[HSE06+SOC] HfGe2O6 [C2/c], holes: Seebeck coefficient at 600 K and a carrier concentration of 1e+18 cm⁻³ = 783 μV/K, Seebeck coefficient at 600 K and a carrier concentration of 1e+19 cm⁻³ = 585 μV/K, Seebeck coefficient at 600 K and a carrier concentration of 1e+20 cm⁻³ = 387 μV/K, Seebeck coefficient at 600 K and a carrier concentration of 1e+21 cm⁻³ = 194 μV/K
[SOGGA] ScFeSb [P63mc], antiferromagnetic order between adjacent (0001) planes: volume = 17.0 A^3/atom
[GGA-PBEsol] K2TiH6 [P-62m], on the lattice of K2HfH6: lowest zone-center optical phonon frequency (negative if imaginary) = 72.85 cm^-1, mean clamped-ion dielectric constant = 4.328, orientationally averaged refractive index in the long-wavelength limit = 2.080, extraordinary minus ordinary refractive index = 0.447
[r²SCAN] SrEu2(PO4)2 [R-3m]: conduction-band effective mass = 1.60 m_e
[MACE-MPA-0 (machine-learned potential)] Sc3C [R-3m]: heat of formation = -0.30 eV atom⁻¹
[r²SCAN] Ru2AlSn [P4/mmm]: unscreened free-electron (Drude) plasma energy = 6.03 eV, lowest principal unscreened plasma frequency = 5.89 eV, lowest plasmon energy = 1.45 eV, width of the transparent window on the high-energy side of the plasmon = 0.00 eV, percentage of solar radiation absorbed by an opaque slab = 47 %, visible transmittance T_vis at a film thickness of 10 nm = 31 %
[r²SCAN+rVV10] hexagonal Sc2O2S (0001)/rhombohedral Al2O3 (0001) junction: work of separation = 1.40 J/m^2, minimum distance across the interface d_min = 1.81 Å, interfacial dipole energy = -0.79 eV
[r²SCAN+rVV10] As20Sb27Te53 glass (remark: a learned potential made the glass): ρ = 5.70 g/cm3
[HSE] RbTl4Br2Cl3 [Immm]: theoretical direct band gap = 3.31 eV, theoretical band gap with SOC = 3.06 eV, theoretical lowest direct energy gap with spin–orbit effects = 3.06 eV
[r²SCAN+D3(BJ)] C4H6O2S2 [P-1], 3 GPa: volume = 9.1 A^3/atom; vs observed: C4H6O2S2 (P-1) at ambient pressure: volume 10.92 Å³/atom (153 K, diffraction)
[r²SCAN with HSE06 band edges] β-Si3N4 [P63/m], interstitial N: trap level Et − Ev (2+/+) = 0.36 eV, trap depth Ec − Et (2+/+) = 5.40 eV, trap level Et − Ev (+/0) = 1.21 eV, donor ionization energy (+/0) = 4.56 eV, acceptor ionization energy (0/-) = 2.18 eV, trap depth Ec − Et (0/-) = 3.59 eV
[r²SCAN] Na2Cu2NpSe4 [C2/m]: average QTAIM atomic volume of Na = 10.3 Å^3, average QTAIM atomic volume of Cu = 14.0 Å^3, average QTAIM atomic volume of Np = 19.7 Å^3, average QTAIM atomic volume of Se = 33.5 Å^3
[r²SCAN] RaSrHfZrO6 [P21/m]: E_hull = 21 meV atom⁻¹, cohesive energy per atom = 6.80 eV atom⁻¹, mass density = 7.75 g/cm3, formation energy per atom including spin-orbit coupling = -3.563 eV atom⁻¹
[a search for surface states (r²SCAN)] SrMg2Sb2 [P-3m1]: theoretical energy depth to which empty surface states extend into the bandgap = 0.00 eV, theoretical extent of occupied surface states into the band gap = 0.00 eV, theoretical part of the energy gap Eg taken up by surface states = 0.00 eV
[HSE] amorphous HfAl2O5, S on Al's site (remark: this method missed its lab check; a learned potential made the glass): site-to-site standard deviation of the vertical transition level (+2 → +1) relative to the valence band maximum = 0.47 eV, site-to-site standard deviation of the vertical transition level (0 → +1) relative to the valence band maximum = 0.25 eV
[rVV10] VPtS3Te [P3m1]: heat of formation = -0.54 eV atom⁻¹